{"compound": "wurtzite boron nitride", "system": "shear strain of +1.12% between the [1-100] and [11-20] directions", "method": "PBEsol", "calculated smallest direct gap [eV]": 8.186, "measured": "BN (hexagonal (h-BN), P63/mmc): smallest direct gap = 6.4 eV (film, 300 K, photocurrent spectroscopy)"}
{"compound": "zinc silicon nitride", "space_group": "I-42d", "system": "under 1.5 GPa pressure", "method": "DD-RSH-CAM", "calculated smallest direct gap [eV]": 5.560}
{"compound": "Na2InBiIBr5", "space_group": "P1", "method": "MS-B86bl", "calculated smallest direct gap [eV]": 2.050}
{"compound": "ordered CdSi0.25Ge0.75N2", "space_group": "P-4", "method": "DD-r2SCANH", "calculated smallest direct gap [eV]": 2.678}
{"compound": "KYSeTe", "space_group": "R3m", "method": "BLYP", "calculated smallest direct gap [eV]": 2.305}
{"compound": "magnesium orthosilicate (010) surface", "space_group": "Fddd", "system": "film thickness 9.3 Å", "method": "HSE06", "calculated smallest direct gap [eV]": 5.507, "measured": "bulk Mg2SiO4 (forsterite, Pnma): band gap = 8.8 eV"}
{"compound": "lithium nitride", "space_group": "Pm-3m", "system": "uniaxial strain ∥ [001]: +1.5%", "method": "r2SCAN0", "calculated smallest direct gap [eV]": 3.468}
{"compound": "NiMoF6", "space_group": "R-3", "system": "uniaxial strain ∥ [0001]: -1.2%", "method": "M06-SX", "calculated smallest direct gap [eV]": 2.912, "largest spin moment on one atom [μB]": 1.829}
{"compound": "NOClF4", "space_group": "I4cm", "system": "at 2 GPa", "method": "r2SCAN50", "calculated smallest direct gap [eV]": 7.764}
{"compound": "strontium thioaluminate", "space_group": "I422", "method": "DD-r2SCANH", "calculated smallest direct gap [eV]": 5.765}
{"compound": "ordered Ga0.75Al0.25Sb", "space_group": "P-4m2", "method": "HSE06", "calculated smallest direct gap [eV]": 1.016}
{"compound": "Na3Ag2AuF6", "space_group": "C2/m", "system": "biaxially strained by +0.8% in the (001) plane", "method": "r2SCAN+D3(BJ)-ATM", "calculated smallest direct gap [eV]": 2.430}